Formula, Space group, Case, Method, Remark, Result, lab value
C40 CrSi2, P6222, -, PBE+D3, -, computed band gap 0.37 eV, band gap 0.35 eV
MnCo3Ga2, Cmmm, -, r²SCAN, -, G 91.0 GPa; elastic modulus (E) 231 GPa; Poisson's ratio 0.27; calculated density 8.73 g/cm³; K 169 GPa; universal elastic anisotropy index 1.0, -
Pd4CuO5, Ama2, temperature: 300, Boltzmann equation in r2SCAN+U, without scattering by electrons or spins, "r2SCAN+U direction-averaged lattice thermal conductivity κ_L at 300 K 47.4 W/mK; lattice thermal conductivity along the least conductive direction at 300 K (BTE, r2SCAN+U) 40.25 W/mK; κ_lat anisotropy ratio (max/min) at 300 K from BTE calculations using r2SCAN with a Hubbard U correction 1.30", -
SmRbSe2, R-3m, -, r2SCAN+rVV10, -, one-dimensional r.m.s. amplitude of vibration of rubidium atoms at 298 K 0.128 Å; one-dimensional r.m.s. amplitude of vibration of samarium atoms at 298 K 0.094 Å; one-dimensional r.m.s. amplitude of vibration of selenium atoms at 298 K 0.098 Å, -
TaScSr2O6, P2_1/c, -, r²SCAN, -, "aa component of the lattice thermal conductivity tensor at 300 K (BTE with r2SCAN force constants) 3.21 W/mK; lattice thermal cond. κ_latt ∥ b (T = 300 K, r2SCAN, Boltzmann eq.) 3.54 W/mK; r2SCAN BTE lattice thermal conductivity along c at 300 K 3.26 W/mK; phonon mean free path at 50% cumulative lattice thermal conductivity at 300 K (BTE, r2SCAN) 18.1 nm; isotopically pure average lattice thermal conductivity at 300 K (r2SCAN, BTE) 3.36 W/mK; fractional four-phonon contribution to the inverse lifetime of heat-carrying phonons at 300 K from Boltzmann transport theory at the r2SCAN level 12.3 %", -
PaBiK2O6, Fm-3m, -, r2SCAN shifted to the HSE06 gap, -, "E_onset (direct absorption, α = 10/μm) 3.71 eV; direct optical absorption coefficient α at λ = 589 nm 0.00 per μm; limiting efficiency of a 0.5-micrometre-thick solar cell based on the direct absorption spectrum 1.2 %", -
non-crystalline 67.1SiO2·17.6Al2O3·15.3CaO, -, -, r²SCAN, a learned potential made the glass, static dielectric constant 6.46, -
Gd2Ba2O5, P4mm, -, r²SCAN, -, rate of change of the band gap with pressure -36.4 meV/GPa; computed ∂E_g/∂(ln V) 2.39 eV; computed a_V (lowest direct gap) 2.39 eV; d ln μ/d ln V of the magnetic moment μ 0.02; K 65.7 GPa, -